Compound & Symmetry & Case & Theory & Volume [Å³ per atom] & measured \\
\hline
monoclinic La$_4$Rh$_2$Ga & Cc, monoclinic & - & r²SCAN & 27.2 & - \\
orthorhombic Ni$_2$B & Fddd, orthorhombic & - & r²SCAN & 8.5 & Ni2B (I4/mcm): volume 8.82 Å³/atom (diffraction) \\
monoclinic Cs$_3$Bi$_7$Se$_{12}$ & Cm, monoclinic & - & r2SCAN+rVV10 & 33.0 & volume 33.29 Å³/atom (293 K, diffraction) \\
Cu2ZnSiSe2Te2 & Fmm2 & +1% uniaxial strain along [001] & PET-OMAD-S (machine-learned potential) & 23.4 & - \\